Simulation summary

Within r2SCAN+rVV10, Sr3La3ScTe8 (R-3m) is found to have a number of 5d electrons per lanthanum atom in filled states of 2.0, a number of 4f electrons per lanthanum atom in filled states of 0.2, a centre of gravity of the occupied La 4f states with respect to the Fermi energy of -2.80 eV, a number of 3d electrons per scandium atom in filled states of 1.7, a centre of gravity of the occupied Sc 3d states with respect to the Fermi energy of -3.11 eV and a number of 5s electrons per tellurium atom in filled states of 1.7.
BiFeSbO6 (P-3) was studied in r2SCAN+U, where its Curie-Weiss temperature θCW equals -101 K.
Within r2SCAN+rVV10, Ta3WTi2C6 (P-3m1) (-1% strain applied along the [11-20] axis) is found to have a volume per atom of 10.6 Å³/atom.
Within r2SCAN+U+rVV10, Cs3CrCl7 (P21/c) is found to have a DOS(EF) of 0.53 per eV per atom.
Within r2SCAN+rVV10, SrMnGaP (P4/nmm) is found to have a Sr 4d PDOS at EF (states/eV/Sr atom) of 0.36, a Mn 3d PDOS at EF (states/eV/Mn atom) of 0.60, a Ga 4s PDOS at EF (states/eV/Ga atom) of 0.050, a Ga 4p PDOS at EF (states/eV/Ga atom) of 0.54 and a P 3p PDOS at EF (states/eV/P atom) of 0.029.
Within r2SCAN with spin–orbit coupling, FeNi4Ir (Cmmm) is found to have a magnetocrystalline energy of 0.23 meV per magnetic atom, a dimensionless magnetic hardness (κ) of 1.64, a theoretical maximum energy product of 251 kJ/m³ and a spin magnetization of 1.12 T.
Within DFT-HSE06, silver bismuth sulfide (Pnma) is found to have a computed minimum direct band gap of 2.10 eV and a computed band-gap energy (incl. SOC) of 1.55 eV. When AgBiS2 (alloy, Fm-3m) is measured, the band gap is 0.98 eV (295 K, UV-Vis-NIR absorption).
Within r2SCAN+rVV10, Li2TlInTe4 (I-4) is found to have a number of 5s electrons per tellurium atom in filled states of 1.7, an occupied Te 5s band centre relative to the VBM of -10.32 eV, a number of 5p electrons per tellurium atom in filled states of 4.6 and an occupied Te 5p band centre relative to the VBM of -1.58 eV.